CoTiF6 in C2/m by r2SCAN+U → Ti quadrupolar coupling constant C$_{Q}$ (absolute value) 1.04 MHz, position of the highest-frequency peak in the titanium NQR spectrum 0.208 MHz
RbNa$_{2}$BO$_{3}$ in Pmmn, orthorhombic, O vacancy defect (VO), site 4f at 0.54 0.25 0.66, in the growth that favours it most by r2SCAN with HSE06 band edges (remark: further charges may be stable) → E$_{form}$ (E$_{F}$ at midgap) 1.19 eV
BiPTe$_{2}$I$_{2}$ in Pm, monoclinic by GW (G0W0 from r2SCAN) → calculated bandgap 1.19 eV
intermetallic Ca$_{3}$Cu$_{2}$Al$_{9}$ in Immm, orthorhombic by r2SCAN → V$_{zz}$ at the Cu nucleus -1.02 ×10²¹ V/m², electric field gradient asymmetry η at the copper nucleus 0.50, Cu quadrupolar coupling constant C$_{Q}$ (absolute value) 5.42 MHz, position of the highest-frequency peak in the copper NQR spectrum 2.82 MHz
intermetallic Sc$_{2}$Ni$_{2}$Ga in Cmmm, orthorhombic by r2SCAN → Sc 3d contribution to N(E$_{F}$) in states per eV per Sc atom 0.54, Ni 3d contribution to N(E$_{F}$) in states per eV per Ni atom 0.41, Ga 4s contribution to N(E$_{F}$) in states per eV per Ga atom 0.033, Ga 4p contribution to N(E$_{F}$) in states per eV per Ga atom 0.43
intermetallic MgCoAl$_{4}$ in Pmma, orthorhombic by r2SCAN → unscreened free-electron (Drude) plasma energy 4.00 eV, minimum principal-axis bare plasma energy ħω_p,min 3.25 eV, energy of the lowest plasmon mode 16.23 eV, percentage of solar radiation absorbed by an opaque slab 40 %, luminous transmittance T$_{lum}$ for a 10 nm thin film 12 %, width of the hyperbolic region 0.00 eV
rubidium silver bromide (RbAgBr$_{6}$) in P$\bar{1}$, triclinic by r2SCAN+rVV10 → average electron effective mass 0.37 m_e
BaBi$_{6}$O$_{4}$(PO$_{4}$)$_{4}$ in P$\bar{1}$, triclinic by r2SCAN → highest polar LO phonon frequency 1115 cm-1
PbNi2Dy in Fm-3m by TM → density of states within about 0.2 eV of the Fermi energy 2.294 states/eV per atom, mean magnitude of the group velocity on the Fermi surface 1.190 10⁵ m/s, spin polarization ratio near the Fermi energy -70.00 %, maximum local spin moment 4.656 Bohr magnetons
I4/mmm Mn$_{2}$Au(110)/R$\bar{3}$c Al$_{2}$O$_{3}$(0001) stack by r2SCAN+rVV10 (remark: this method failed a lab check: work of separation) → work per unit area to separate the interface into two free surfaces 1.50 J/m^2
intermetallic TiFe$_{4}$CoAl$_{2}$ in R3m, rhombohedral by r2SCAN → elastic shear modulus 36 GPa, modulus of elasticity 100 GPa
intermetallic TiAl$_{28}$ in I$\bar{4}$3m, cubic by r2SCAN → V$_{zz}$ at the Ti nucleus 0.00 ×10²¹ V/m²
intermetallic Ca$_{2}$Al$_{3}$ in Immm, orthorhombic by PBEsol → density of states within about 0.2 eV of the Fermi energy 0.631 states/eV per atom, G$_{Hill}$ 29.82 GPa, E$_{VRH}$ 74.20 GPa, isotropically averaged Drude plasma energy 4.886 eV, direction-averaged ρλ 13.89 10⁻¹⁶ Ω m², polycrystalline Poisson's ratio ν (Hill average) 0.244
HfOSe in P4/nmm, tetragonal, -2.25% biaxial strain in the (110) plane by HSE06 → a-axis lattice constant 3.599 Å, c-axis lattice parameter 6.490 Å, ρ$_{calc}$ 10.81 g/cm³, mean distance to the closest neighbouring atom 2.368 Å, d$_{min}$(Se–first shell) 2.772 Å, distance from Se to its farthest first-shell neighbor 3.083 Å
intermetallic Ca$_{12}$AgZn$_{6}$ in Im$\bar{3}$, cubic by r2SCAN → V/N 30.3 Å^3/atom
Li$_{4}$TaV$_{2}$Mo$_{5}$N$_{12}$ in P321, trigonal, double counting: following, bands: r2scan, kelvin: 600 by r2SCAN+DMFT at 600 K → magnetic-ion character at the poorer band edge in DMFT, set to 0 if gapless or if a wide band determines the gap 0.00 %
Rb2AuI8 in C2/m by r2SCAN+rVV10 → density of states at the Fermi level with spin-orbit coupling 0.15 per eV per atom
strontium metagermanate in P$\bar{1}$, triclinic, self-trapped hole by r2SCAN → polaron stabilization energy 0.95 eV, energy level above the valence band maximum 2.22 eV, lattice deformation energy 1.27 eV
β-zinc pyrovanadate in C2/m, monoclinic, electrons by r2SCAN + spin-orbit coupling → thermoelectric power (TEP) at room temperature with doping of 1e+18 per cubic centimetre -648 uV/K, thermoelectric power (TEP) at room temperature with doping of 1e+19 per cubic centimetre -452 uV/K, thermoelectric power (TEP) at room temperature with doping of 1e+20 per cubic centimetre -274 uV/K, thermoelectric power (TEP) at room temperature with doping of 1e+21 per cubic centimetre -143 uV/K
NaHgTe in C2/m by PET-MAD-S 1.6 (machine-learned potential) (remark: doubtful: it relaxed to a cell whose proportions differ from the given one's by over 8%) → bulk modulus B 11 GPa
orthorhombic germanium(II) sulfide(101) slab in Pnma, orthorhombic, a half layer of Ge termination above Ge and S, from the bulk band edges by HSE06 → surface ionization potential 5.26 eV; vs lab value: GeS (orthorhombic (GeS-type, Pnma)): surface ionisation energy = 5.7 eV (photoemission)
intermetallic Ta$_{5}$MnFe$_{4}$ in P4/mmm, tetragonal by r2SCAN → Ta 5d PDOS per atom integrated over occupied states 4.0, occupied Ta 5d band center relative to the Fermi level -2.85 eV, Mn 3d PDOS per atom integrated over occupied states 6.0, occupied Mn 3d band center relative to the Fermi level -1.99 eV, Fe 3d PDOS per atom integrated over occupied states 6.8, occupied Fe 3d band center relative to the Fermi level -2.19 eV
MgMnP2O7 in P21/c by r2SCAN+U → total magnetic moment per atom 0.00 μB per atom
EuTaO4 in C2/c by r2SCAN → V/N 12.7 Å^3/atom
intermetallic Y$_{3}$CuGa$_{2}$Al$_{3}$ in P$\bar{6}$2m, hexagonal by r2SCAN → density of states at the Fermi level 0.47 per eV per atom
scheelite-type hafnium germanate by r2SCAN → temperature coefficient of the valence band edge at room temperature (fixed lattice) 0.41 meV/K, zero-point shift ΔE$_{VBM}$ without lattice expansion 306 meV, VB edge energy shift ΔE$_{v}$ at room temperature excluding lattice expansion 372 meV
manganese thiophosphate in R$\bar{3}$, rhombohedral, at 300 K by r2SCAN+rVV10 → 50% quantile of the κ$_{L}$-weighted phonon frequency distribution 47 cm-1, 90% quantile of the κ$_{L}$-weighted phonon frequency distribution 104 cm-1
cobalt nickel silicide (CoNiSi) in Pnma, orthorhombic, bands: pbesol by PBEsol+Gutzwiller → m*/m$_{band}$ (Gutzwiller approximation) 1.22, electronic specific heat coefficient per formula unit (Gutzwiller approximation) 6.1 mJ/(mol K²), single-axis root-mean-square local moment of the most magnetic atom in the Gutzwiller approximation 1.47 Bohr magnetons
Mn3Co in P63/mmc, Ni substituting for Mn, 1 in 18 by SevenNet-0 (machine-learned potential) → substitutional energy 0.02 eV
CsCdCmSe$_{3}$ in Cmcm, orthorhombic by r2SCAN+rVV10 → a-axis hole effective mass 0.57 m_e, m*$_{h}$,b 2.9 m_e, effective mass of holes in the c direction 3.3 m_e
R3m InGaZnO$_{4}$(11$\bar{2}$0) on a P6$_{3}$/mmc Li$_{3}$As(0001) substrate by r2SCAN+rVV10 with HSE06 band edges → valence band offset (InGaZnO$_{4}$ relative to Li$_{3}$As) -2.47 eV, conduction band offset (InGaZnO$_{4}$ relative to Li$_{3}$As) -0.56 eV
intermetallic Ca$_{2}$Ga$_{3}$Al$_{2}$ in C2/m, monoclinic by r2SCAN → Ga 4s PDOS per atom integrated over occupied states 1.1, occupied Ga 4s band center relative to the Fermi level -6.71 eV, Ga 4p PDOS per atom integrated over occupied states 2.5, occupied Ga 4p band center relative to the Fermi level -3.18 eV, Al 3p PDOS per atom integrated over occupied states 2.3, occupied Al 3p band center relative to the Fermi level -3.10 eV